Computed values

intermetallic LaCu2ZnGa (I-4m2) | r2SCAN | Ga-site Vzz: -3.62 ×10²¹ V/m² | Ga-site field-gradient asymmetry parameter: 0.00 | magnitude of the Ga quadrupole coupling constant: 15.0 MHz | max. NQR freq. (Ga): 7.49 MHz
chromium disilicide (CrSi2) (Fddd) | WC | mean atomic volume: 11.7 Å^3/atom; vs measured: CrSi2 (P6422): volume 12.02 Å³/atom (diffraction)
intermetallic Ag7Au2 (P-31m) | r2SCAN | density of states at the Fermi energy including spin-orbit interaction: 0.26 per eV per atom
ZrAuIn2 (P4/mmm) | r2SCAN | unscreened plasma frequency: 4.65 eV | vF,rms: 6.51 ×10⁵ m/s | product of resistivity and mean free path: 16.3 ×10⁻¹⁶ Ω m² | minimum unscreened plasma frequency: 4.49 eV | highest plasma frequency ωp in any direction: 4.95 eV | ρ × λ (best axis): 13.4 ×10⁻¹⁶ Ω m²
intermetallic Ti2Pd (Cmcm) | r2SCAN | mean atomic volume: 16.1 Å^3/atom; vs measured: Ti2Pd (I4/mmm): volume 16.00 Å³/atom (diffraction)
Mn3Co3Si2 (R3m) | PBEsol | a-axis resistivity at 300 K: 140 μΩ·cm | c-axis resistivity at 300 K: 200 μΩ·cm
erbium nickel boride ErNi4B (P6/mmm), (10-11) face, outermost layer Ni, subsurface Ni and 2 Ni | r2SCAN | work function φ: 4.59 eV
intermetallic Ta4CoZn (P4/mcc) | r2SCAN | mean ε2 over 800–2500 nm (interband only, no Drude term): 39